Simulation summary

Crystal & Space group & Method & Result & expt. \\
\hline
hexagonal TmCo₆Ge₆ & P6/mmm, no. 191 & r²SCAN & R(450 nm) 48 %; R(550 nm) 46 %; R(633 nm) 45 %; R(650 nm) 45 % & - \\
Ag$_3$PS$_4$ & Pmn2$_1$ & r2SCAN + SOC & undoped conductivity σ divided by scattering time τ at 900 K 0.00043 ×10¹⁸ per Ω m s & - \\
BiAsO4 & I41/a & HSE06 & V/N 12.6 Å^3/atom & volume 12.58 Å³/atom (diffraction) \\
Zr$_4$ZnAlC$_2$ & P-6m2 & r²SCAN & V/N 17.2 Å^3/atom & - \\
Sr3GaP3 & Cmce & r2SCAN+rVV10 & computed E$_g$ 0.98 eV & - \\
PtAgTlH6 & P312 & r²SCAN & CBM effective mass 0.35 m₀ & - \\
Sc6Ru5Rh & Immm & r²SCAN & free-carrier plasma energy without interband screening 6.41 eV; smallest principal value of unscreened ħω_p 6.03 eV; energy of the lowest plasmon mode 11.05 eV; solar absorptance α$_s$ (opaque) 40 %; luminous transmittance of a 10 nm thick film 36 %; hyperbolic bandwidth 0.00 eV & - \\
cubic GaSb(100)/tetragonal KGa$_3$(112) & - & r2SCAN+rVV10 & shortest interatomic distance across the interface 2.46 Å & - \\